Simulation summary

We ran DFT (PBEsol) on S_Pd[0] (site 1 of 2) in monoclinic SrPd₂S₄ (space group #11) (28-atom host supercell) and found that its theoretical width of the largest electronic gap close to E_F is 0.622 eV and its theoretical HOMO-LUMO gap is 0.622 eV.

We ran hybrid DFT (HSE06) on Cu_Ga[0] in rhombohedral CuGaSi₂O₆ (space group #146) (40-atom host supercell) and found that its theoretical width of the largest electronic gap close to E_F is 2.087 eV, its cell spin magnetic moment is 2 μB and its maximum local spin moment is 0.467 μB.

When Al_Si (next to 4 Si) in orthorhombic GeSi₂ (space group #53) (site fraction 1/16) is calculated with DFT (r2SCAN) (remark: doubtful: the k-points may have missed a band edge, or a crossing of bands), the theoretical width of the largest electronic gap close to E_F is 0.627 eV.

When a neutral P vacancy in Na2Li2SrP2 (space group R-3m) (49-atom cell) is calculated with DFT (r2SCAN) (remark: doubtful), the theoretical width of the largest electronic gap close to E_F is 0.972 eV.

When Ga_In (site 2 of 2) in trigonal KInBr₃ (space group #147) (site fraction 1/8) is calculated with DD-RSH-CAM, the theoretical width of the largest electronic gap close to E_F is 4.695 eV and the theoretical HOMO-LUMO gap is 4.695 eV.

When Cdᵢ[0] in orthorhombic CdSn₂S₃ (space group #44) (30-atom host supercell) is calculated with r2SCAN+rVV10, the theoretical width of the largest electronic gap close to E_F is 0.358 eV and the theoretical HOMO-LUMO gap is 0.358 eV.

When Vac_Ba[0] in trigonal Ba₂H₃I (space group #164) (24-atom host supercell) is calculated with r2SCAN0, the theoretical width of the largest electronic gap close to E_F is 4.568 eV and the theoretical HOMO-LUMO gap is 4.568 eV.

We ran DFT (r2SCAN) on Se substituting for Te in Cu3TeS3F (space group R3m) (1 in 4) and found that its theoretical width of the largest electronic gap close to E_F is 0.417 eV and its theoretical HOMO-LUMO gap is 0.417 eV.

When a neutral Se vacancy in NaZnSeH (space group R-3m) (32-atom cell) is calculated with DD-RSH-CAM, the theoretical width of the largest electronic gap close to E_F is 2.167 eV and the theoretical HOMO-LUMO gap is 2.167 eV.

We ran hybrid DFT (HSE06) on C_N (next to 3 Mg, 1 Ti and 2 Zr) in monoclinic ordered MgZr₀.₅Ti₀.₅N₂ (space group #10) (site fraction 1/16) and found that its theoretical width of the largest electronic gap close to E_F is 1.312 eV and its theoretical HOMO-LUMO gap is 0.000 eV.

When tetragonal Ga₂Te₅ (space group #87) is calculated with DD-r2SCANH, the theoretical width of the largest electronic gap close to E_F is 1.663 eV and the theoretical HOMO-LUMO gap is 1.663 eV. In experiments on Ga2Te5 (I4/m), the smallest direct gap is 1.36 eV (film, optical absorption corrected for scattering).

When rhombohedral KTlPb₂Br₆ (space group #146) is calculated with hybrid DFT (HSE06), the theoretical width of the largest electronic gap close to E_F is 3.178 eV and the theoretical HOMO-LUMO gap is 3.178 eV.

We ran DFT (LDA) on Ga_P[0] in tetragonal Ga₇P₂As₅ (space group #119) (28-atom host supercell) and found that its theoretical width of the largest electronic gap close to E_F is 0.239 eV and its theoretical HOMO-LUMO gap is 0.000 eV.

We ran hybrid DFT (HSE06) on a neutral S vacancy (site 4 of 6) in Zn7S6Te (space group R3m) (42-atom cell) and found that its theoretical width of the largest electronic gap close to E_F is 0.998 eV and its theoretical HOMO-LUMO gap is 0.998 eV.

We ran r2SCAN+D4 on Ba2ZnAsSb (space group P21/m) and found that its theoretical width of the largest electronic gap close to E_F is 0.608 eV and its theoretical HOMO-LUMO gap is 0.608 eV.

We ran hybrid DFT (HSE06) on Ga_In (site 2 of 2) in monoclinic In₂Al₅As₅Sb₂ (space group #8) (site fraction 1/6) and found that its theoretical width of the largest electronic gap close to E_F is 1.157 eV and its theoretical HOMO-LUMO gap is 1.157 eV.

When a sheet of Bi2Sb2S3Se3 is calculated with HSE12s, the theoretical width of the largest electronic gap close to E_F is 1.542 eV and the theoretical HOMO-LUMO gap is 1.542 eV.

When In_Na[0] (5-fold site) in monoclinic Na₂In₂SiS₆ (space group #9) (44-atom host supercell) is calculated with hybrid DFT (HSE06), the theoretical width of the largest electronic gap close to E_F is 2.312 eV and the theoretical HOMO-LUMO gap is 2.312 eV. In experiments on undoped Na2In2SiS6 (monoclinic, Cc), the band gap is 3.27 eV.

When trigonal In₅AlSb₆ (space group #156) is calculated with PBE0, the theoretical width of the largest electronic gap close to E_F is 1.141 eV and the theoretical HOMO-LUMO gap is 1.141 eV.

We ran MS0 on Se_Te (site 2 of 6) in a sheet of Bi₅SbS₃Te₆ (site fraction 1/12) and found that its theoretical width of the largest electronic gap close to E_F is 0.833 eV and its theoretical HOMO-LUMO gap is 0.833 eV.

We ran hybrid DFT (HSE06) on Ge substituting for P (next to 4 In) in In4AlP4Sb (space group I-4m2) (1 in 12) and found that its theoretical width of the largest electronic gap close to E_F is 0.736 eV and its theoretical HOMO-LUMO gap is 0.000 eV.

We ran SCAN0 on a neutral Se vacancy in Rb5RhSeO2 (space group P4/mmm) (36-atom cell) and found that its theoretical width of the largest electronic gap close to E_F is 1.916 eV, its theoretical HOMO-LUMO gap is 1.075 eV, its cell spin magnetic moment is 8 μB and its maximum local spin moment is 1.507 μB.

We ran RS-DDH on N_O (site 3 of 4) in rhombohedral Li₂CrO₄ (space group #148) (site fraction 1/24) and found that its theoretical width of the largest electronic gap close to E_F is 3.824 eV, its theoretical HOMO-LUMO gap is 3.824 eV, its cell spin magnetic moment is 1 μB and its maximum local spin moment is 0.618 μB.

When N substituting for O (site 1 of 4) in CdZn6O7 (space group C2) (14.3% N) is calculated with HISS, the theoretical width of the largest electronic gap close to E_F is 2.190 eV, the theoretical HOMO-LUMO gap is 2.190 eV, the cell spin magnetic moment is 1 μB and the maximum local spin moment is 0.654 μB.

When Ti substituting for In in MgInAlTe4 (space group I-4) (1 in 5) is calculated with DFT (r2SCAN), the theoretical width of the largest electronic gap close to E_F is 0.879 eV and the theoretical HOMO-LUMO gap is 0.879 eV.

We ran GW (G₀W₀@r2SCAN) on monoclinic Cd₃Ga₂HfO₈ (space group #8) and found that its theoretical width of the largest electronic gap close to E_F is 2.537 eV and its theoretical HOMO-LUMO gap is 2.537 eV.

When Sb substituting for Se (site 1 of 3) in In4Se3S (space group Imm2) (1 in 12) is calculated with sX-LDA (remark: doubtful: the moment doesn't fit the electron count, so bands are partly filled on this k-mesh), the theoretical width of the largest electronic gap close to E_F is 0.514 eV, the theoretical HOMO-LUMO gap is 0.000 eV, the cell spin magnetic moment is 0.750 μB and the maximum local spin moment is 0.348 μB.

We ran rMS-RPBEl on monoclinic H₂CuSe₂O₆ (space group #14) (remark: not the ground state) and found that its theoretical width of the largest electronic gap close to E_F is 1.809 eV and its theoretical HOMO-LUMO gap is 1.046 eV.

When Ga5AlAs4Sb2 (space group Pmm2) is calculated with r2SCAN+D4, the theoretical width of the largest electronic gap close to E_F is 0.732 eV and the theoretical HOMO-LUMO gap is 0.732 eV.

When I substituting for Te (site 2 of 3) in Mg2ZnTe3 (space group Cc) (4.17% I) is calculated with DFT (PBEsol), the theoretical width of the largest electronic gap close to E_F is 1.879 eV and the theoretical HOMO-LUMO gap is 0.000 eV.

When Al2BP2As (space group P3m1) is calculated with DFT (LDA), the theoretical width of the largest electronic gap close to E_F is 0.602 eV and the theoretical HOMO-LUMO gap is 0.602 eV.

We ran hybrid DFT (HSE06) on Br_Se in trigonal Sn₂PtSe₆ (space group #162) (site fraction 1/18) and found that its theoretical width of the largest electronic gap close to E_F is 1.054 eV and its theoretical HOMO-LUMO gap is 0.000 eV.